We ran r2SCAN meta-GGA on orthorhombic Au₂AgSrGe [Imm2, no. 44] and found that its main component V_zz of the EFG tensor at Ge is 2.85 ×10²¹ V/m², its η_Q(Ge) is 0.44, its magnitude of the Ge quadrupole coupling constant is 13.5 MHz and its highest pure quadrupole resonance frequency of germanium is 2.22 MHz.
We ran r2SCAN+U on orthorhombic V₄O₉ [Cmmm, no. 65] and found that its electron band mass is 1.20 m0.
We ran BEEF-vdW on orthorhombic Ir₄W₃V [Imm2, no. 44] and found that its cell volume per atom is 15 Å³/atom.
We ran r2SCAN+rVV10 on Ba6Nb5S17 [P1] and found that its 11 component of the elastic stiffness tensor in Voigt notation is 64.1 GPa, its 12 component of the elastic stiffness tensor in Voigt notation is 40.9 GPa, its 13 component of the elastic stiffness tensor in Voigt notation is 36.0 GPa, its 22 component of the elastic stiffness tensor in Voigt notation is 60.3 GPa, its 23 component of the elastic stiffness tensor in Voigt notation is 34.1 GPa and its 33 component of the elastic stiffness tensor in Voigt notation is 62.4 GPa.
When trigonal NdPrGeI₂ [P3m1, no. 156] is calculated with r2SCAN+rVV10, the formation enthalpy is -1.4 eV/atom.
When orthorhombic barium disilicide [Pnma, no. 62] (+1.6% equibiaxial strain in (010), other strain components zero) is calculated with GW (G0W0@r2SCAN), the calculated smallest valence-to-conduction band gap at the same k-point is 1.637 eV. In the lab, BaSi2 (Pnma) shows a smallest direct gap of 1.39 eV (film, 500 nm, 295 K, direct absorption edge from photocurrent spectrum).
When Te at the Sb position in monoclinic IrSb₂ [P2₁/c, no. 14] (4e site (0.16, 0.64, 0.32)) is calculated with r2SCAN with HSE06 band edges (remark: further charges may be stable), the no-phonon line energy for hole trapping by the defect in charge state -1 is 0.47 eV, the d_FC (hole capture, initial charge state -1) is 0.18 eV, the average vibrational quantum for hole capture by a center of charge -1 is 14 meV, the lower-bound Huang-Rhys factor for capture of a hole by the defect with charge -1 is 13.4, the classical energy barrier for hole capture by multiphonon emission at charge -1 is 0.11 eV and the E_em (radiative h⁺ capture, initial charge -1) is 0.29 eV.
We ran r2SCAN meta-GGA on tetragonal IrNi₁₅Ge₄ [P4/mmm, no. 123] and found that its DOS at the Fermi level is 0.72 per eV per atom.
When Ba2TiSnO6 [Fm-3m] is calculated with r2SCAN meta-GGA, the ΔE_hull is 0.0 meV/atom, the E_coh is 5.84 eV/atom, the density is 6.66 g/cm^3 and the formation energy with SOC is -2.936 eV/atom.
We ran DFT-LDA on trigonal W₄Se₅Te₃ [P3m1, no. 156] ((0001)-plane biaxial strain: +1%) and found that its cell volume per atom is 21 Å³/atom.
When holes in monoclinic Al₂BaAs₂ [P2₁/c, no. 14] is calculated with r2SCAN+SOC (remark: The undoped crystal's own electrons and holes change the coefficient by 10 μV/K or more up to 10¹⁸ per cm³ at 900 K, and the second set's often at heavier doping and lower temperature too. Those values hang on the gap, and on giving electrons and holes the same relaxation time. r2SCAN usually makes a gap too narrow. HSE06 gives these bands a gap of 1.51 eV), the Seebeck coefficient S at T = 600 K and doping concentration 1e+18 cm⁻³ is 640 μV K⁻¹, the Seebeck coefficient S at T = 600 K and doping concentration 1e+19 cm⁻³ is 442 μV K⁻¹, the Seebeck coefficient S at T = 600 K and doping concentration 1e+20 cm⁻³ is 248 μV K⁻¹ and the Seebeck coefficient S at T = 600 K and doping concentration 1e+21 cm⁻³ is 83 μV K⁻¹.
We ran r2SCAN meta-GGA on a (011)-oriented surface of orthorhombic Ni₆WTa [Pmm2, no. 25] (nonmagnetic calculation) and found that its specific surface energy is 2.9 J/m².
We ran PET-MAD-S 1.6 (machine-learned potential) on tetragonal Ag₂MgBaSi [I4̄m2, no. 119] (using the BaMgAg₂Al cell parameters) and found that its lowest q = 0 optical phonon frequency ν_opt (minus sign if imaginary) is 62.06 cm⁻¹.
When rhombohedral TlNaI₂ [R3̄m, no. 166] is calculated with r2SCAN+rVV10, the valence-band separation E_v1 − E_v2 is 0.87 eV.
When tetragonal Al₅CuPtAg [P4mm, no. 99] (uniaxial [001] strain of -0.75%) is calculated with SevenNet-l3i5 (machine-learned potential), the cell volume per atom is 15 Å³/atom.
We ran r2SCAN meta-GGA on rhombohedral KPF₆ (potassium hexafluorophosphate) [R3̄, no. 148] and found that its K/μ is 1.94, its longitudinal wave speed c_L is 3.53 km/s, its shear sound velocity is 1.95 km/s, its average sound speed v_avg is 2.17 km/s, its θ_D is 276 K and its minimum lattice thermal conductivity is 0.75 W m-1 K-1.
When orthorhombic MoSc₂BiO₈ [Cmmm, no. 65] is calculated with r2SCAN meta-GGA, the reflectance at 450 nm is 22 %, the reflectance at 550 nm is 21 %, the reflectance at 633 nm is 18 % and the reflectance at 650 nm is 17 %.
When monoclinic BiFr₄Br [C2/c, no. 15] is calculated with r2SCAN+rVV10, the plasma energy ħω_p is 0.27 eV, the Fermi velocity v_F (rms) is 2.71 ×10⁵ m/s, the plasma frequency along the direction where it is lowest is 0.25 eV and the Drude plasma energy (maximum over directions) is 0.30 eV.
We ran r2SCAN+rVV10 on monoclinic C₁₂H₁₂CuN₁₀O₂ [P2₁/c, no. 14] and found that its cell volume per atom is 10 Å³/atom.
When tetragonal Cu₄Pd [I4/m, no. 87] is calculated with WC, the calculated energy gap is 0.0 eV.
We ran TPSS on tetragonal NbTa₂Si₂ [P4/mbm, no. 127] and found that its density of electronic states g(E) within roughly 0.4 eV on either side of the Fermi level is 0.557 states/eV per atom.
We ran HSE06 hybrid DFT on triclinic C₁₂H₄N₂S₂ [P1̄, no. 2] and found that its calculated E_g (direct) is 1.00 eV and its bandgap calculated with spin–orbit coupling (SOC) is 1.00 eV.
When monoclinic Mo₂Hf₄C₃As₃ [C2/c, no. 15] is calculated with r2SCAN meta-GGA, the (ρλ)_max (worst transport axis) is 34.9 ×10⁻¹⁶ Ω m².
We ran r2SCAN+rVV10 on monoclinic Pt₂BaSb₂ [C2/m, no. 12] and found that its volume-specific absorption cross-section σ_abs/V of a small sphere in H₂O (400–700 nm) is 19 μm²/μm³ and its volume-specific absorption cross-section σ_abs/V of a small sphere in H₂O (700–1350 nm) is 7.3 μm²/μm³.
When Ca at the Zn position in stannite CZTS (1 out of 4) is calculated with r2SCAN meta-GGA, the energy of substitution is -1.8 eV.
We ran HSE06 hybrid DFT on tetragonal Pb₂Rh [I4/mcm, no. 140] and found that its lowest q = 0 optical phonon frequency ν_opt (minus sign if imaginary) is 66.44 cm⁻¹.
When AgIn5Se8 [P-42m] is calculated with HSE06+SOC, the intrinsic conductivity normalised by the relaxation time τ at 900 K is 0.0077 ×10¹⁸ per Ω m s.
When triclinic Sc₂BaTe₄O₁₂ [P1̄, no. 2] (uniaxial [100] strain of -2.4%) is calculated with r2SCAN meta-GGA, the median of the energy distribution of optical transitions is 7.780 eV, the strain energy is 2.349 meV/atom and the axial stress under uniaxial loading (tensile positive) is -1.680 GPa.
We ran r2SCAN+U on orthorhombic V₂MnCs₂O₆Br₂ [Cmm2, no. 35] and found that its n(O 2p) per atom summed over filled states is 4.8, its VBM-referenced center of mass of the occupied O 2p partial DOS is -3.25 eV, its n(Br 4p) per atom summed over filled states is 5.7 and its VBM-referenced center of mass of the occupied Br 4p partial DOS is -1.21 eV.
When cubic AuLaCaGe [F4̄3m, no. 216] is calculated with r2SCAN meta-GGA, the plasma energy ħω_p is 1.39 eV, the Fermi velocity v_F (rms) is 4.50 ×10⁵ m/s and the product of resistivity and mean free path is 129 ×10⁻¹⁶ Ω m².
We ran r2SCAN meta-GGA on NiRh4Ga5 [P4/mmm] and found that its main component V_zz of the EFG tensor at Ni is 0.13 ×10²¹ V/m², its η_Q(Ni) is 0.00, its magnitude of the Ni quadrupole coupling constant is 0.507 MHz and its highest pure quadrupole resonance frequency of nickel is 0.254 MHz.
When ScHfPt4Ge2 [Amm2] is calculated with r2SCAN meta-GGA, the n(Sc 3d) per atom summed over filled states is 1.8, the normalized first moment of the occupied Sc 3d projected density of states about E_F is -2.81 eV, the n(Hf 5d) per atom summed over filled states is 2.9, the normalized first moment of the occupied Hf 5d projected density of states about E_F is -3.43 eV, the n(Pt 5d) per atom summed over filled states is 8.9 and the normalized first moment of the occupied Pt 5d projected density of states about E_F is -4.10 eV.